| compound | unit-cell volume [Å³], experimental |
|---|---|
| Ba2NaReO6 (Fm-3m, 40 atoms per cell, diffraction) | 567 |
| KAsO3 (Pbcn, 40 atoms per cell, 100 K, diffraction) | 632 |
| Cs2PdF6 (Fm-3m, 36 atoms per cell, diffraction) | 729 |
| CsHoZnSe3 (Cmcm, Z = 4, 153 K, diffraction) | 711 |
| H11AuC6S3Cl2 (P212121, 92 atoms per cell, 173 K, diffraction) | 1150 |
| MnC6O2N8H12 (C2/c, 116 atoms per cell, 99 K, diffraction) | 1170 |
| Ba2CaTeO6 (cubic double perovskite (elpasolite type), Fm-3m, 40 atoms per cell, single crystal, 293 K, single-crystal X-ray diffraction) | 583 |
| C7H12N2O2 (P-1, 46 atoms per cell, 100 K, diffraction) | 382 |